First-principles data

According to r2SCAN+U and HSE06, SrLaCrO4 [I4mm] has a largest thickness-shear coupling k² of 0.9 %, a largest effective e<sub>31</sub> of a substrate-clamped film of 0.58 C m⁻² and a maximum energy harvesting figure of merit of 1.8 GPa.
According to r2SCAN+U, LiPu<sub>4</sub>O<sub>12</sub> [P-1, #2] has an average volume of lithium atoms by Bader partitioning of 3.6 Å³, an average volume of plutonium atoms by Bader partitioning of 15.2 Å³ and an average volume of oxygen atoms by Bader partitioning of 16.0 Å³.
According to GGA-PBEsol, KMgAuSe<sub>2</sub> [P2/c, #13] has a modulus of rigidity (Hill average) of 8.37 GPa, a modulus of elasticity (Hill average) of 22.31 GPa, a ν<sub>VRH</sub> of 0.333, a longitudinal wave speed c<sub>L</sub> in a polycrystal of 2.539 km/s, an aggregate shear-wave velocity V<sub>S</sub> of 1.270 km/s and a Debye temperature Θ<sub>D</sub> from the average sound velocity of 141.8 K.
According to r²SCAN, La2NH3 [C2/m] has an electron DOS mass m<sub>de</sub> of 1.8 mₑ, a N<sub>C</sub> (300 K) of 6e+19 per cm³, an energy separation between the two lowest conduction bands of 0.94 eV, a hole effective mass of 2.7 mₑ, a hole DOS mass m<sub>dh</sub> of 5.3 mₑ and a valence-band effective DOS at 300 K of 3.1e+20 per cm³.
According to r²SCAN, ordered ZnTe<sub>0.25</sub>Se<sub>0.75</sub> [I-42m, #121] (temperature: 300) has a LTC in the direction of easiest heat flow at 300 K from the phonon Boltzmann equation at the r2SCAN level of 12.73 W/m-K, an average lattice thermal conductivity κ<sub>L</sub> at 300 K without isotope scattering (Boltzmann transport equation, r2SCAN) of 13.18 W/m-K, a 4-phonon to total scattering rate ratio τ<sub>4ph</sub>⁻¹/τ<sub>tot</sub>⁻¹ for heat-carrying modes at 300 K (r2SCAN) of 14.4 %, a cutoff MFP giving half of the total lattice thermal conductivity at 300 K by the BTE with the r2SCAN meta-GGA of 147.6 nm, a phononic thermal conductivity κ<sub>ph</sub> parallel to the crystallographic a axis at 300 K from the BTE at the r2SCAN level of 12.73 W/m-K and a phonon thermal conductivity along b at 300 K from r²SCAN Boltzmann transport calculations of 12.73 W/m-K.
At the r²SCAN level, BaZrV<sub>2</sub>O<sub>8</sub> [C2/m, #12] shows an electron DOS mass m<sub>de</sub> of 1.4 mₑ, a N<sub>C</sub> (300 K) of 4e+19 per cm³, an energy separation between the two lowest conduction bands of 0.38 eV, a hole effective mass of 2.8 mₑ, a hole DOS mass m<sub>dh</sub> of 4.2 mₑ and a valence-band effective DOS at 300 K of 2.2e+20 per cm³.
At the the study of doping limits (r2SCAN, against HSE06's band edges) level, inverse spinel magnesium orthostannate [Imma, #74] shows a p-type doping limit above the VBM of 1.85 eV and an n-type dopability limit below the conduction-band minimum (CBM) of 0.04 eV.
At the r²SCAN level, Mg<sub>4</sub>Pd<sub>2</sub>In<sub>5</sub> [P2/m, #10] shows an imaginary part of the interband dielectric function at 3 eV of 7.2 and an imaginary part of the interband dielectric function at 5 eV of 2.6.
At the r²SCAN level, Zr<sub>3</sub>RhPt<sub>2</sub>Zn<sub>2</sub>Al [Amm2, #38] shows a (ρλ)_max (worst transport axis) of 22.8 ×10⁻¹⁶ Ω m².
At the r²SCAN level, HfCrSi [P4/nmm] shows a (ρλ)_max (worst transport axis) of 52.0 ×10⁻¹⁶ Ω m².
At the a dielectric-dependent hybrid + spin-orbit coupling level, LaGa0.25Sc0.75O3/Ba0.5Ca0.5SnO3 on GdScO3(001) (remark: this method failed a lab check: barrier for electrons) shows a conduction band discontinuity ΔE<sub>c</sub> (positive if higher in Ba<sub>0.5</sub>Ca<sub>0.5</sub>SnO<sub>3</sub>) of -2.870 eV.
According to r²SCAN, Mg<sub>2</sub>Pd<sub>9</sub>Te [P4/mmm, #123] has a lightness (L*) of 83, a CIE 1976 a* coordinate of -3, a b* (CIELAB color) of 2 and a CIELAB chroma C* of 3.
At the PET-OMAD-S (machine-learned potential) level, indium tantalate (InTaO<sub>4</sub>) [I4<sub>1</sub>md, #109] shows a volume of 12 Å³/atom. Experimentally, InTaO4 (P2/c) has a volume of 11.98 Å³/atom (diffraction).
At the HSE06 level, F on Te's site in SrCa3Te4 [Cmmm] (site 4h at 0.26 0 0.5) shows an E(+/0) - E<sub>VBM</sub> of 2.27 eV and an E<sub>CBM</sub> - E(+/0) of 0.04 eV.
According to AM05, Sn substituting for Al in YSc2AlO6 [R3] (1 in 4) (remark: doubtful: it includes the strain energy of another functional's geometry) has an energy of substitution of 4.7 eV.
According to HSE06 + spin-orbit coupling, holes in the valence band of BaBe<sub>2</sub>Si<sub>2</sub>O<sub>7</sub> [Pmn2<sub>1</sub>, #31] (remark: The holes are so heavy that they may hop rather than move in bands, which the calculation assumes) has a maximum S²σ/τ at 300 K of 11 ×10¹⁰ W/(m K² s), a maximum S²σ/τ at 600 K of 18 ×10¹⁰ W/(m K² s) and a maximum S²σ/τ at 900 K of 20 ×10¹⁰ W/(m K² s).
According to r2SCAN + spin-orbit coupling, Tl2TiI2Br4 [I4/mmm] has a SOC-induced valence-band spin splitting of 0.00 meV, a linear-in-k valence-band spin-splitting parameter of 0.00 eV Å, a magnitude of the conduction-band spin splitting of 0.00 meV and a spin-splitting parameter α of the conduction band of 0.00 eV Å.
According to r²SCAN, the (101) surface of CaSc4Rh5 [P4/mmm] (ending in ScRh over ScRh and CaRh) has a Δz of surface Rh (positive away from the slab center) of -0.17 angstrom and a Δz of surface Sc (positive away from the slab center) of -0.19 angstrom.
At the r²SCAN level, TaVMn<sub>2</sub>Ir<sub>2</sub>Al<sub>2</sub> [P-4m2, #115] shows an interband absorption edge of 0.83 eV, a solar-weighted absorptance of an optically thick sample of 44 %, a daylight transmittance of a 10 nm film of 11 %, a spectral extent of optical hyperbolicity of 0.00 eV and a mean ε2 over 800–2500 nm (interband only, no Drude term) of 5.6.
At the r2SCAN+D3(BJ) level, gamma-selenium dioxide (shear strain of +1.8% between the [001] and [100] directions) shows a mean distance to the closest neighbouring atom of 1.691 angstrom, a shortest O–X distance (X in the first shell) of 1.631 angstrom and a longest center-to-vertex distance in the O coordination polyhedron of 1.814 angstrom.
At the r2SCAN+rVV10 level, C6H4Ag2N2O5 [P21/c] shows an effective mass m<sub>n</sub>* for electrons 2° away from the c axis of 7.3 mₑ and a m<sub>e</sub>* at 2° from the (100) plane normal of 22 mₑ.
According to r²SCAN, SrPdZn [P-6m2, #187] has an abs(C<sub>Q</sub>) for Pd of 70.5 MHz, a highest Pd NQR frequency of 21.1 MHz, a main component V<sub>zz</sub> of the EFG tensor at Zn of 7.45 ×10²¹ V/m², an asymmetry parameter of the electric field gradient at Zn of 0.00, an abs(C<sub>Q</sub>) for Zn of 22.0 MHz and a highest Zn NQR frequency of 6.59 MHz.
According to r²SCAN, CaPd<sub>2</sub>Ag<sub>3</sub> [P6/mmm, #191] has an unscreened Drude plasma energy of 5.54 eV, a minimum unscreened plasma energy over polarizations of 5.37 eV, a lowest-energy plasmon of 6.64 eV, a −ε<sub>1</sub>/ε<sub>2</sub> at 633 nm of 0.60, a solar-weighted absorptance of an optically thick sample of 37 % and a daylight transmittance of a 10 nm film of 44 %.
According to r2SCAN+rVV10, SnTe(110) [Fm-3m]/Y<sub>2</sub>O<sub>3</sub>(110) [Ia-3] has a work of separation W<sub>sep</sub> of 0.81 J/m^2, a minimum interfacial distance of 2.10 angstrom and an interface dipole potential of 2.10 eV.